Calculated properties

| Compound | Symmetry | System | Method | Remark | Result | experiment |
|---|---|---|---|---|---|---|
| NbTiCN | No. 156 | - | PET-OMat-S (machine-learned potential) | - | lowest optical phonon frequency at Γ (imaginary shown as negative) 177.3 cm^-1 | - |
| Mn2SeS | No. 194 | - | DFT (r2SCAN) | - | magnetic moment 0.0 μ_B/atom | - |
| 1T-HfSe2 | P-3m1 | - | rVV10 | - | calculated smallest valence-to-conduction band gap at the same k-point 1.330 eV | smallest direct gap = 2.02 eV (1T, reflectivity) |
| wurtzite GaN | P63mc | - | DFT-PBEsol | without LO-TO splitting | top zone-centre optical mode 680 cm^-1 | highest zone-centre phonon = 692 cm⁻¹ (300 K, inelastic x-ray scattering) |
| FeMnSr2O6 | No. 156 | - | r2SCAN+U | - | magnetic moment 0.4 μ_B/atom | - |
| AlIn2P2Sb | No. 119 | - | PET-OMAD-S (machine-learned potential) | - | compression modulus 61 GPa | - |
| RbLiHfSe3 | Cmcm | - | DFT (r2SCAN) | - | magnetic moment 0.0 μ_B/atom | - |
| CsLiTe2 | P63/mmc | at 1.5 GPa | DFT-PBEsol | - | lowest optical phonon frequency at Γ (imaginary shown as negative) -36.82 cm^-1 | - |
| Rb2NaNiF6 | I4/mmm | - | r2SCAN+U | - | ρ 4.21 g/cc; energy relative to the most stable decomposition products -20 meV per atom | - |
| FeMnSSe | No. 25 | sheet, 2-layer-thick film | rVV10 | doubtful: the run may have ended in a false, metastable or unconverged electronic or spin state | cleaving energy 1.3 J/m² | - |
| TlRb2Cl3 | No. 164 | - | r2SCAN+rVV10 | - | static dielectric constant ε0 15 | - |
| SrO | No. 194 | using the BaO cell parameters | DFT-PBEsol | - | lowest optical phonon frequency at Γ (imaginary shown as negative) 64.62 cm^-1; direction-averaged optical dielectric constant 3.990; directionally averaged long-wavelength refractive index 1.998; Δn (ne − no) 0.047 | unstrained SrO (Fm-3m): refractive index = 1.87 (at 589.3 nm, 293 K); unstrained SrO (rock-salt, Fm-3m): electronic permittivity = 3.2 |
| GaAg | No. 187 | - | DFT-PBE | - | ρλ along the c-axis 10.34 10⁻¹⁶ Ω m² | - |
| antiperovskite Pt3SrP | - | - | r2SCAN+rVV10 | - | magnetic moment 0.0 μ_B/atom | - |
| Sn2ZrHfS8 | No. 21 | - | DFT-PBEsol | - | calculated E_gap 0.7 eV | - |
| Cd2B5O9I·H2O | No. 1 | gap: HSE06, wavelength: 532, thickness: 500 | PBEsol with independent particles and HSE06's gap | - | independent-particle electronic dielectric constant 3.49 | - |